First-principles data

We ran r²SCAN on SmMnSbO (space group P4/nmm) and found that its CBM effective mass is 2.50 m0.
When CrZn (space group P4/nmm) (spins up-down-up-down) is calculated with LDA, the highest spin magnetic moment among all atomic sites is 0.000 μ_B and the energy relative to the ferromagnetically initialized state is 0.000 meV per Cr atom.
When TaNbRuCo$_3$ (space group R3m) (+2.4% biaxial strain in the (11-20) plane, other dimensions held) is calculated with GGA-PBEsol (remark: doubtful), the net magnetic moment μ is 0.20 μB/atom.
We ran rVV10 on Pt$_5$S$_3$Se$_5$Te$_2$ (space group P3m1) (at 6 GPa) and found that its wavenumber of the lowest-lying optical phonon at the Brillouin zone centre (negative if imaginary) is 29.39 cm⁻¹.
When CuSn(PO4)2 (space group P21/m) is calculated with HSE, the high-frequency dielectric constant ε$_∞$ is 2.95, the optical index n is 1.72, the double refraction is 0.083, the reflectance R (hν < E$_g$) is 0.070 and the electronic contribution to the polarizability is 13.6 Å³ per formula unit.
We ran r²SCAN on the (1 0 2) surface plane of ordered Mg$_{0.25}$Zn$_{0.75}$Te (space group I-42m) (remark: on (102), next to Te and Zn) and found that its r2SCAN H$_2$* dissociation barrier is 1.41 eV, its DFT-r2SCAN reaction barrier for H$_2$ dissociation starting from the free molecule and clean surface is 1.321 eV, its r2SCAN final-state (FS) energy of H$_2$ split into neighbouring adsorbates is 1.24 eV and its r2SCAN transition-state energy for H$_2$ dissociation is 1.32 eV.
We ran r2SCAN+rVV10 on forsterite (Mg2SiO4) (space group Pnma) and found that its volume per atom is 10.2 Å^3/atom. When it is measured, the volume is 10.34 Å³/atom (diffraction).
We ran r²SCAN on BaAs$_2$O$_6$ (space group P-31m) (at 300 K) and found that its cubic anharmonic force as a percentage of the harmonic force at classical thermal displacements is 11, its four-phonon percentage of the total scattering rate of heat-carrying phonons is 4 and its tunnelling contribution as a percentage of thermal conductivity is 2.
We ran r2SCAN+U on MnV$_2$TeO$_7$ (space group P-1) and found that its elastic constant C$_{24}$ is -0.9 GPa, its elastic constant C$_{25}$ is -7.1 GPa, its elastic constant C$_{26}$ is 12.4 GPa, its elastic constant C$_{34}$ is -0.6 GPa, its elastic constant C$_{35}$ is -1.1 GPa and its elastic constant C$_{36}$ is 4.7 GPa.
When C4O6 (space group P21/c) (at 2 GPa) is calculated with HSE06+D3(BJ) (remark: without LO-TO splitting), the highest optical phonon frequency at Γ is 1961 cm⁻¹.
We ran r2SCAN+rVV10 on Nb$_2$NiSe$_5$ (space group Cmcm) and found that its CIELAB lightness is 69, its colour parameter a* is 2, its CIE 1976 b* coordinate is 2 and its C*$_{ab}$ is 2.
When MgZr$_8$ (space group Cmcm) (spin-orbit: if heavy) is calculated with r2SCAN with the coupling to phonons, the electronic heat capacity coefficient calculated with r2SCAN, after any correction for spin-orbit interaction is 24.49 mJ/(mol K²).
We ran r²SCAN on BaYPt$_2$ (space group P4/mmm) and found that its average atomic basin volume of barium from Bader analysis is 24.8 Å^3, its average atomic basin volume of yttrium from Bader analysis is 14.3 Å^3 and its average atomic basin volume of platinum from Bader analysis is 29.2 Å^3.
We ran r2SCAN+rVV10 with HSE06 band edges on Fm-3m CaF2(111) on I41/amd YPO4(100) and found that its band offset VBM(CaF$_2$) − VBM(YPO$_4$) is -1.18 eV and its band offset CBM(CaF$_2$) − CBM(YPO$_4$) is 0.44 eV.
When electrons as charge carriers in MgSn$_2$F$_6$ (space group P2$_1$/c) is calculated with HSE06 + SOC, the 900 K Seebeck coefficient when doped to 1e+18 carriers per cubic centimeter is -715 μV K⁻¹, the 900 K Seebeck coefficient when doped to 1e+19 carriers per cubic centimeter is -517 μV K⁻¹, the 900 K Seebeck coefficient when doped to 1e+20 carriers per cubic centimeter is -321 μV K⁻¹ and the 900 K Seebeck coefficient when doped to 1e+21 carriers per cubic centimeter is -139 μV K⁻¹.
When the (010) surface of Ag2PdIrF8 (space group P-1) (ending in Ag over F, from the bulk band edges) is calculated with HSE, the surface ionization energy is 7.45 eV.
When CoPd5 (space group Cmmm) is calculated with PBEsol+DMFT, the maximum PM-phase persistent d-shell moment is 1.925 μ_B and the maximum instantaneous local moment of a d shell is 2.010 μ_B.
We ran HSE on diffusion of germanium-site tantalum via germanium vacancies in rutile germanium dioxide (space group P4$_2$/mnm) (q = -3) and found that its energy barrier for migration along [0 0 1] is 4.12 eV and its energy of the highest saddle point for an impurity jump is 3.51 eV.
When SrAgSF (space group P4/nmm) is calculated with r2SCAN+rVV10, the calculated density is 5.53 g/cm^3, the decomposition energy ΔE$_d$ (compound minus competing phases) is -28 meV per atom and the cohesive energy E$_c$ is 4.57 eV/atom.
When PbS (lead sulfide) (space group Pnma) is calculated with r2SCAN+rVV10 shifted to the HSE06 gap, the refractive index along the a axis at 589 nm is 3.85, the refractive index along the b axis at 589 nm is 4.47 and the c-axis refractive index at 589 nm is 4.37. Measurements on PbS (Fm-3m) find a refractive index of 3.91 (average index, visible light) and a refractive index of 4.2 (mean over infrared transmission region).
When Pb$_2$V$_5$O$_{12}$ (space group P2/c) is calculated with r2SCAN+U, the electron eff. mass (24° off the (100) normal) is 3.7 m0, the electron effective mass along an axis tilted 8 degrees from [10−1] is 33 m0 and the effective electron mass in the b direction is 49 m0.
We ran PBEsol+U on delafossite YCuO$_2$ (space group R-3m) and found that its wavenumber of the lowest-lying optical phonon at the Brillouin zone centre (negative if imaginary) is 119.4 cm⁻¹, its ⟨ε$_∞$⟩ is 4.513, its polarization-averaged long-wavelength refractive index is 2.124 and its birefringence (n$_e$ − n$_o$) is -0.075.
When ScZrAgIn (space group F-43m) is calculated with r²SCAN, the unscreened plasma frequency is 2.57 eV, the √⟨v_F²⟩ is 3.37 ×10⁵ m/s, the resistivity–mean free path product (ρλ) is 29.2 ×10⁻¹⁶ Ω m² and the transport spin polarisation is -63 %.
We ran r²SCAN on the IrSn$_2$/aluminum antimonide (110) contact and found that its interfacial energy is 0.54 J m-2.
We ran r²SCAN on Ta$_6$Mo (space group I4/mmm) and found that its average atomic basin volume of tantalum from Bader analysis is 17.6 Å^3 and its average atomic basin volume of molybdenum from Bader analysis is 18.1 Å^3.
When Zr₃MoCN₃ (space group P4/mmm) is calculated with r²SCAN, the E$_f$ is -1.34 eV/atom.
When defect chalcopyrite ZnGa2Te4 (space group I-4) is calculated with r²SCAN (remark: signs depend on the cell's orientation), the nonlinear optical coefficient d$_{14}$ is 98.7 pm/V and the nonlinear optical coefficient d$_{31}$ is -12.1 pm/V.
We ran r²SCAN on YScGeSe (space group R3m) and found that its CIELAB lightness is 67, its colour parameter a* is 4, its CIE 1976 b* coordinate is 1 and its C*$_{ab}$ is 4.
We ran r2SCAN with HSE06 band edges on a phosphorus substitutional on nitrogen in pyrite-type SiN$_2$ (remark: further charges may be stable) and found that its number of unpaired electrons in the +2 charge state is 2, its number of unpaired electrons in the +1 charge state is 1 and its number of unpaired electrons in the 0 charge state is 0.00.
When the chrome carbide (001)/calcium metaniobate (100) contact is calculated with r2SCAN+rVV10 with HSE06 band edges (remark: this method failed a lab check: a barrier's change between two metals on one substrate), the barrier height Φ$_{Bn}$ is 1.01 eV and the barrier height Φ$_{Bp}$ is 4.27 eV.
When Y$_6$MnGa$_2$ (space group P-62m) is calculated with r²SCAN, the calculated density is 4.99 g/cm^3.
When Y2O3 (space group R-3c) is calculated with HSE, the high-frequency dielectric constant ε$_∞$ is 3.66, the optical index n is 1.91, the double refraction is 0.046, the reflectance R (hν < E$_g$) is 0.098 and the electronic contribution to the polarizability is 8.17 Å³ per formula unit. As measured, Y2O3 (Ia-3) has an electronic permittivity of 3.7 (square of refractive index) and a refractive index of 1.87 (at 5000 nm).